Crystal; Space group; System; experiment; Theory; Remark; Result
tetragonal BaMnO4Sr; I4mm; lead on the strontium site, 1 out of 4; -; r2SCAN; -; "lattice parameter a 3.857 Å; lattice parameter c 13.03 Å; average bond length at the dopant site (9 nearest neighbors) 2.696 Å; relative change in mean atomic volume 0.924 %"
orthorhombic Fe6Hf5Sc; Immm; -; -; r2SCAN; -; "Sc 3d PDOS at E_F (states/eV/Sc atom) 0.059; Hf 5d PDOS at E_F (states/eV/Hf atom) 0.081; Fe 3d PDOS at E_F (states/eV/Fe atom) 0.17"
rhombohedral CdHgSSe; R3m; selenium vacancy, growth conditions giving the lowest defect formation energy; -; r2SCAN+rVV10 with HSE06 band edges; further charges may be stable; "charge-state +2 formation energy (E_F at the VB maximum) 0.23 eV; charge-state 0 formation energy (E_F at the VB maximum) 0.99 eV"
orthorhombic Ga2Ru; Fddd; lattice parameters set to RuAl2 values; -; r2SCAN; -; "mean nearest-neighbour (NN) spacing 2.573 Å; avg. NN distance at the Ga site (10 neighbors) 2.645 Å"
orthorhombic AlMnRbTe3; Cmcm; -; -; r2SCAN+rVV10; -; electron band mass 0.37 m0
orthorhombic Se2Si2Y5; Cmce; -; -; r2SCAN; -; "Y 4d PDOS at E_F (states/eV/Y atom) 0.96; Si 3p PDOS at E_F (states/eV/Si atom) 0.12; Se 4p PDOS at E_F (states/eV/Se atom) 0.053"
In (101) on HfTe2 (0001); -; -; -; r2SCAN+rVV10; -; "ideal work of separation (W_sep) 0.461 J/m2; shortest interatomic distance across the interface 3.24 Å; work function difference (In minus HfTe2) -0.848 eV"
monoclinic Au2Pd6Sb; C2/m; -; -; r2SCAN; -; volume per atom 16.1 Å3/atom
tetragonal Fr2H3Rb; I4/mmm; -1% (100) biaxial strain; -; HSEsol+SOC; -; calculated E_g^dir 2.834 eV
B1 strontium oxide; -; -; formation enthalpy -592 kJ/mol (298 K, Kubaschewski thermochemical tables); rev-vdW-DF2; -; formation enthalpy -2.95 eV/atom
tetragonal Al8W; I4/mmm; +1% (001) biaxial strain; -; PBEsol; -; volume per atom 15.9 Å3/atom
Mg2ZnN2; I4/mmm; at 8 GPa; -; r2SCAN+D3(BJ); -; calculated E_g^dir 0.651 eV